Calculated properties

compound  space group  case  functional  remark  result
InSeCl7  P1  at 2 GPa  MACE-MPA-0+D3(BJ) (machine-learned potential)  -  cell volume per atom 26 Å^3/atom
a-Hf0.6Al0.25Sc0.15O0.72N0.72  -  -  r2SCAN+rVV10  a learned potential made the glass; this method failed its lab check; its conductivities tend to be low  κ_AF(100 K) 0.370 W/m·K; κ_AF(150 K) 0.519 W/m·K; κ_AF(200 K) 0.639 W/m·K; κ_AF(250 K) 0.729 W/m·K; κ_AF(400 K) 0.880 W/m·K; κ_AF(500 K) 0.929 W/m·K
Sr6CoRh3  P63/mcm  -  r²SCAN  -  volumetric mass density 4.10 g/cc; signed distance to the hull of all other phases (positive above) 160 meV/atom; E_coh per atom 3.21 eV/atom; total DOS at the Fermi energy 0.55 per eV per atom
LaCoPd2Ga4  R-3m  -  r²SCAN  -  formation enthalpy -0.6 eV/atom
LiCr(PO4)F  P-1  -  HSE06  -  highest Cr on-site moment magnitude within atom-centered spheres 2.45 μB
Cs2K2Mg4SbP3  I4mm  -  mTASK  -  m_e* 0.45 m₀
Ag2Ga2TeSe3  C2  Si on Ga's site, in the growth that favours it most  r2SCAN+rVV10 with HSE06 band edges  -  formation energy (E_F = E_g/2) 0.54 eV
double perovskite LiNd2O6Os  -  -  HSE06  4f levels left out  theoretical min. direct gap 2.42 eV
MoSi2Ti2  C2/m  -  GGA-PBEsol  without LO-TO splitting  highest Γ-point phonon frequency 402 cm-1
Au4Nb  I4/m  -  PET-OMat-S (machine-learned potential)  -  lowest zone-center optical phonon frequency (negative if imaginary) 68.87 cm-1
AuBr4Rb5  I4/mmm  -  r2SCAN+rVV10  -  m_h (∥ ab) 1.0 m₀
AgGaMg2Se4  I-42m  -  r2SCAN+rVV10  -  vibrational free energy at 50 K 30 meV/atom; vibrational free energy at 100 K 25 meV/atom; vibrational free energy at 200 K 3 meV/atom; vibrational free energy at 298 K -30 meV/atom; vibrational free energy at 600 K -173 meV/atom; vibrational free energy at 1000 K -422 meV/atom
CaGa2O4  Fd-3m  -  a hybrid's calculation of manganese's light (HSE06 ΔSCF on r2SCAN+U's structure, scaled to measurement)  -  photon energy of Mn(II) emission 2.377 eV
BaInPd2Sn  P4/nmm  -  r²SCAN  -  average QTAIM charge of Ba 1.29 e; average QTAIM charge of Pd -0.86 e; average QTAIM charge of In 0.27 e; average QTAIM charge of Sn 0.16 e
C5Hf8N18Na2  R-3m  -  r²SCAN  -  formation enthalpy -1.2 eV/atom
CaCuMg14O16  Pmmm  absolute temperature 600 K  r²SCAN  -  lattice thermal conductivity κ_L of an individual 100 nm crystallite along the a axis 5.7 W/m·K; phonon thermal conductivity in the b direction inside one 100 nm grain 5.9 W/m·K; intragrain lattice thermal conductivity along c for a grain size of 100 nm 4.8 W/m·K